Crystal & Symmetry & Case & Method & Remark & Result & observed \\
\hline
monoclinic Ag$_8$Zn$_2$Sn & C2/m & - & r²SCAN & - & bare intraband plasma frequency ħω_p 6.24 eV; smallest principal Drude plasma energy ħω_p 6.15 eV; Q$_{LSP}$ (−ε′/ε″) at 633 nm 0.77; total solar absorptance of an opaque surface 26 %; T$_{vis}$ of a 10 nm film 23 %; width of the photon-energy range with hyperbolic dispersion 0.00 eV & - \\
Na3SbTe3 & P213 & - & r²SCAN+rVV10 & - & bulk elastic modulus 18 GPa & - \\
orthorhombic LaMgCo$_2$ & Pmma & - & r²SCAN & - & formation enthalpy -0.03 eV atom⁻¹ & - \\
keithconnite (Pd$_{20}$Te$_7$) & - & Vac$_{\mathrm{Pd}}^{×}$, 6c site (0, 0, 0.38), under Pd-rich conditions & r²SCAN & - & formation enthalpy 0.21 eV & - \\
monoclinic Pr$_2$Co$_2$Al & C2/c & - & r²SCAN & - & total moment (4f moments not included) 0.00 μB per formula unit & - \\
trigonal SrBi$_2$O$_6$ & P$\bar{3}$1m & Bi 4f7/2 core-level photoemission & HSE06 & - & VBM-referenced binding energy (BE) 154.43 eV & - \\
monoclinic BiAs$_3$Se$_6$ & P2$_1$/m & (010) face, slab thickness = 5.7 Å & HSE06 & - & computed E$_g$ (direct) 1.037 eV & - \\
K2Tl2PtO6 & C2/m & - & r²SCAN & - & bulk-to-shear modulus ratio 2.16; longitudinal sound velocity 3.98 km/s; transverse elastic wave velocity v$_t$ 2.13 km/s; average speed of sound 2.38 km/s; Debye temperature 280 K; glass limit of κ$_{lat}$ 0.72 W/mK & - \\
triclinic Ba$_3$P$_4$O$_{13}$ (barium tetraphosphate) & P$\bar{1}$ & p-type transport & HSE06 with spin–orbit coupling & The holes are so heavy that they may hop rather than move in bands, which the calculation assumes & thermoelectric power at 600 K and a carrier density of 1e+18 cm⁻³ 772 μV/K; thermoelectric power at 600 K and a carrier density of 1e+19 cm⁻³ 574 μV/K; thermoelectric power at 600 K and a carrier density of 1e+20 cm⁻³ 375 μV/K; thermoelectric power at 600 K and a carrier density of 1e+21 cm⁻³ 176 μV/K & - \\
orthorhombic Ti$_4$C$_2$S & Cmcm & - & r²SCAN & - & Ti 3d PDOS at E$_F$ (states/eV/Ti atom) 0.83; C 2p PDOS at E$_F$ (states/eV/C atom) 0.084; S 3p PDOS at E$_F$ (states/eV/S atom) 0.088 & - \\
rhombohedral Y$_8$Sn$_3$AsTe$_4$ & R$\bar{3}$m & - & r²SCAN+rVV10 & - & bulk elastic modulus 62 GPa & - \\
h-boron nitride & - & Ta$_{\mathrm{i}}$ & HSE06 & - & full width at half maximum of the emission band at 300 K for hole capture at charge 0 0.56 eV & - \\
triclinic C$_{26}$H$_{34}$Br$_2$N$_2$ & P$\bar{1}$ & - & r²SCAN+rVV10 & - & convex hull distance ΔE$_{hull}$ 160 meV per atom; cohesive energy of the solid 4.65 eV atom⁻¹; mass density 1.55 g cm⁻³ & - \\
MnIr5Al4 & P4/mmm & - & r²SCAN & - & worst-axis resistivity scaling figure of merit ρ$_0$ × λ 195 ×10⁻¹⁶ Ω m² & - \\
Fd-3m HfW2(100) on Pnma Sb2Se3(100) & - & - & r²SCAN+rVV10 & - & shortest film–substrate distance 2.48 angstrom; interfacial dipole shift -0.83 eV & - \\
Sc3RuRh2 & P-3m1 & - & PBEsol & - & V/N 16.0 Å^3/atom & - \\
AuSbF2 & C2 & - & r²SCAN+rVV10 & - & V/N 17.5 Å^3/atom & - \\
trigonal Sr$_3$As$_2$ (strontium arsenide) & P$\bar{3}$m1 & - & HSE06 & - & computed VBM–CBM gap 1.26 eV & - \\
HfRhAu & I4mm & - & r²SCAN & - & electric field gradient V$_{zz}$ at Hf 6.80 ×10²¹ V/m²; asymmetry parameter η of the Hf EFG tensor 0.00; magnitude of the Hf quadrupole coupling constant 554 MHz; max. NQR freq. (Hf) 119 MHz; electric field gradient V$_{zz}$ at Rh -14.7 ×10²¹ V/m²; asymmetry parameter η of the Rh EFG tensor 0.00 & - \\
tetragonal YZn$_4$Ga$_3$ & P4/mmm & - & r²SCAN & - & V/N 17.6 Å^3/atom & - \\
CaIrO3-type magnesium metagermanate & - & +2% equibiaxial strain in (010) & r²SCAN & - & static dielectric constant ε$_0$ 32.7 & unstrained MgGeO3 (Pbca): static permittivity = 6.8 (polycrystal, microwave dielectric measurement) \\
tetragonal AlInP$_2$(100) [zincblende (110)] grown on tetragonal AlInAs$_2$(112) [zincblende (110)], fit 3 & - & - & r²SCAN+rVV10 & not checked against measurements & valence band discontinuity ΔE$_v$ (positive if higher in AlInP$_2$) -0.48 eV; conduction band discontinuity ΔE$_c$ (positive if higher in AlInP$_2$) 0.19 eV & - \\
tetragonal La$_2$RhGa$_8$ & P4/mmm & - & r²SCAN & - & computed VBM–CBM gap 0.00 eV & - \\
Ag2SbSeS2 & Cmc21 & - & r²SCAN+rVV10 & - & plasma energy 1.32 eV; r.m.s. Fermi speed 2.00 ×10⁵ m/s; ρ·λ 62.3 ×10⁻¹⁶ Ω m²; lowest plasma frequency ω$_p$ 0.39 eV; maximum plasma energy ħω_p 2.13 eV; ρ$_{0λ}$ along the best axis 25.5 ×10⁻¹⁶ Ω m² & - \\
Pd(111) on SnO2(110) (rutile structure) & - & - & r²SCAN+rVV10 & this method failed a lab check: a work of adhesion's change between two substrates & W$_{sep}$ 1.66 J/m^2; effective work of adhesion min(W$_{sep}$, 2γ_metal) 1.66 J/m^2; contact angle 97 degrees & - \\
triclinic PdAg$_3$Au$_8$ & P$\bar{1}$ & - & r²SCAN & - & V/N 17.2 Å^3/atom & - \\
orthorhombic PbFBr & Cmcm & unrelaxed symmetry: Cmcm & LAK & doubtful: it includes the strain energy of another functional's geometry & formation enthalpy -2.07 eV atom⁻¹ & - \\
Ba3Cr2ZrO9 & C2 & - & r²SCAN+U shifted to the HSE06 gap & - & computed excess of the optical onset over the energy gap 0.26 eV; absorption threshold for vertical transitions at α = 10 μm⁻¹ 2.61 eV; α$_{dir}$(589 nm) 0.00 per μm; ideal solar cell efficiency for a 0.5 μm thick absorber with direct absorption only 12.3 % & - \\
tetragonal Rh$_3$ZnIn$_2$ & P4/mmm & - & r²SCAN & metallic, and in good metals electrons carry most of the heat & bulk-to-shear modulus ratio 2.27; longitudinal sound velocity 5.13 km/s; transverse elastic wave velocity v$_t$ 2.70 km/s; average speed of sound 3.02 km/s; Debye temperature 362 K; glass limit of κ$_{lat}$ 0.95 W/mK & - \\
wurtzite ZnO & P63mc & Mg on Zn's site next to a vacancy of Zn & HSE06 & - & total magnetic moment in charge state +1 3 Bohr magnetons; total magnetic moment in charge state 0 2 Bohr magnetons; total magnetic moment in charge state -1 1 Bohr magnetons; total magnetic moment in charge state -2 0 Bohr magnetons & - \\
K2LiIn3I6 & C2/m & - & r²SCAN+rVV10 & - & NN Li–I separation 3.03 angstrom; NN In–I separation 3.38 angstrom; NN K–I separation 3.44 angstrom & - \\
orthorhombic PtAu$_2$Ga$_6$ & Immm & - & r²SCAN & - & σ$_{abs}$/V for a small spherical nanoparticle in water at λ = 400–700 nm 15 μm²/μm³; σ$_{abs}$/V for a small spherical nanoparticle in water at λ = 700–1350 nm 3.1 μm²/μm³ & - \\